We ran hybrid DFT (HSE06) on cristobalite-type boron orthophosphate in I-4 (temperature: 300) and found that its phonon thermal conductivity along c at 300 K from Boltzmann transport calculations with the HSE06 hybrid functional is 42.89 W/mK.

In the lab, In0.25Ga0.75N (alloy, P63mc) shows a thermal conductivity of 2.8 W/(m K) (film, 608 nm, 295 K, time-domain thermoreflectance). We ran hybrid DFT (HSE06) on luzonite-type Ga3InN4 (temperature: 300) and found that its phonon thermal conductivity along c at 300 K from Boltzmann transport calculations with the HSE06 hybrid functional is 96.05 W/mK.

Measurements on Ca4YO(BO3)3 (Cm) find a thermal conductivity of 2.6 W/(m K) (single crystal, along X, 293 K, along dielectric axis X). When calcium yttrium oxoborate in Cm (temperature: 300) is calculated with hybrid DFT (HSE06), the phonon thermal conductivity along c at 300 K from Boltzmann transport calculations with the HSE06 hybrid functional is 2.23 W/mK.

We ran hybrid DFT (HSE06) on Ti3Sn7O20 in Amm2 (temperature: 300) and found that its phonon thermal conductivity along c at 300 K from Boltzmann transport calculations with the HSE06 hybrid functional is 5.94 W/mK.